Simulation summary

[an optimally tuned hybrid with spin-orbit coupling] RbSc(SeO3)2 in P63mc, on the r2SCAN structure: calculated smallest direct gap = 7.29 eV [observed: optical gap 4.9 eV (298 K, UV-vis diffuse reflectance)]
[DFT-HSE06] NaLiCoBr₄ in No. 82: calculated smallest direct gap = 4.39 eV
[DFT-HSE06] Rb₃NaBe₂F₈ in No. 164: calculated smallest direct gap = 9.15 eV, calculated SOC-corrected band gap = 9.07 eV
[DFT-r2SCAN] Al₃BC in No. 194: calculated smallest direct gap = 1.96 eV
[DFT-HSE06] SiBr₂Cl in No. 12: calculated smallest direct gap = 5.52 eV, ρ = 2.20 g/cm^3, E_hull (compound itself excluded from the hull) = 9 meV atom⁻¹
[r2SCANh] LiBiO₂ in No. 15: calculated smallest direct gap = 2.92 eV, ρ = 6.77 g/cm^3, E_hull (compound itself excluded from the hull) = 64 meV atom⁻¹
[DFT-HSE06] LiScW₂O₈ in No. 15: calculated smallest direct gap = 4.97 eV
[DFT-HSE06] Ga₂GeSe₄ in No. 66: calculated smallest direct gap = 2.25 eV, calculated SOC-corrected band gap = 2.03 eV
[r2SCAN+rVV10] CsNaZrCl₆ in No. 163: calculated smallest direct gap = 4.27 eV
[GW (G0W0@r2SCAN)] Ca₃Sn₂O₇ in No. 36: calculated smallest direct gap = 5.13 eV, quasiparticle weight at the valence band maximum = 0.77, renormalisation factor Z at the conduction-band minimum = 0.83, calculated SOC-corrected band gap = 5.07 eV, calculated smallest same-k valence-to-conduction gap with SOC = 5.13 eV
[DFT-HSE06] AgHg₂GaSe₄ in No. 121: calculated smallest direct gap = 0.55 eV, calculated SOC-corrected band gap = 0.46 eV, ρ = 6.81 g/cm^3, E_hull (compound itself excluded from the hull) = 2 meV atom⁻¹
[DFT-HSE06] C₅H₆O₂S₃Se in No. 14: calculated smallest direct gap = 2.61 eV, calculated SOC-corrected band gap = 2.54 eV
[DFT-HSE06] Zn₃In₂Se₆ in No. 156: calculated smallest direct gap = 0.40 eV
[DFT-HSE06] Cm₂Cl₅ in No. 15: calculated smallest direct gap = 0.53 eV
[r2SCAN+rVV10] C₁₀H₁₀Br₂O₂ in No. 9: calculated smallest direct gap = 1.82 eV
[DFT-HSE06] MgSc₂Se₄ in No. 74: calculated smallest direct gap = 1.56 eV [observed: MgSc2Se4 (Fd-3m): optical gap 2.3 eV (a weak edge, below a stronger one near 2.8 eV, at 295 K, from a Tauc plot of absorption, on a powder)]
[r2SCAN+U] Ba₂AgNi₃F₁₂ in No. 12: calculated smallest direct gap = 0.85 eV
[DFT-HSE06] NaNbTe₂ in No. 194: calculated smallest direct gap = 1.15 eV
[DFT-r2SCAN] Sr2CuRhO5 in Cmc21: calculated smallest direct gap = 0.24 eV
[DFT-HSE06] CsAgBrCl in No. 129: calculated smallest direct gap = 3.86 eV, calculated SOC-corrected band gap = 3.14 eV
[DFT-HSE06] C₁₇H₁₄O₄ in No. 2: calculated smallest direct gap = 2.65 eV, calculated SOC-corrected band gap = 2.61 eV
[DFT-HSE06] Sr₄Sb₂O₉ in No. 14: calculated smallest direct gap = 3.83 eV, calculated SOC-corrected band gap = 3.78 eV, calculated smallest same-k valence-to-conduction gap with SOC = 3.83 eV
[DFT-HSE06] Li₂Be₄SiP₂ in No. 139: calculated smallest direct gap = 0.80 eV
[DFT-HSE06] C₂₄H₂₂Br₆N₄O₂Pt in No. 2: calculated smallest direct gap = 2.99 eV, calculated SOC-corrected band gap = 2.92 eV, calculated smallest same-k valence-to-conduction gap with SOC = 2.95 eV
[DFT-HSE06] tetragonal EuNbO₄: calculated smallest direct gap = 3.43 eV [observed: EuNbO4 (monoclinic fergusonite, C2/c): band gap 4.73 eV (powder, UV-vis diffuse reflectance)]
[GW (G0W0@r2SCAN)] MoO3 in Pna21: calculated smallest direct gap = 3.44 eV, quasiparticle weight at the valence band maximum = 0.72, renormalisation factor Z at the conduction-band minimum = 0.77, calculated SOC-corrected band gap = 3.37 eV, calculated smallest same-k valence-to-conduction gap with SOC = 3.41 eV [observed: MoO3 (Pnma): optical gap 3.05 eV (approximate); MoO3 (orthorhombic alpha-MoO3, Pnma): smallest direct gap 3.2 eV (nanostructure, diffuse reflectance spectroscopy)]
[DFT-HSE06] Rh₂TeSCl₂ in No. 8: calculated smallest direct gap = 1.83 eV, calculated SOC-corrected band gap = 1.76 eV, calculated smallest same-k valence-to-conduction gap with SOC = 1.81 eV
[r2SCAN+rVV10] CaMg2BiP in P3m1: calculated smallest direct gap = 1.21 eV, calculated SOC-corrected band gap = 0.44 eV
[DFT-HSE06] Nd₂(SO₄)₃ in No. 15 (remark: 4f levels left out): calculated smallest direct gap = 7.34 eV
[DFT-HSE06] Rb2CuVCl6 in P-3m1: calculated smallest direct gap = 1.71 eV
[DFT-HSE06] SnGeF₆ in No. 225: calculated smallest direct gap = 5.46 eV, calculated SOC-corrected band gap = 4.90 eV, calculated smallest same-k valence-to-conduction gap with SOC = 5.43 eV
[DFT-HSE06] zero-dimensional perovskite Cs₄PbBr₆: calculated smallest direct gap = 4.72 eV, calculated SOC-corrected band gap = 3.95 eV, calculated smallest same-k valence-to-conduction gap with SOC = 3.95 eV [observed: optical gap 3.9 eV (Pb2+ A-band transition energy)]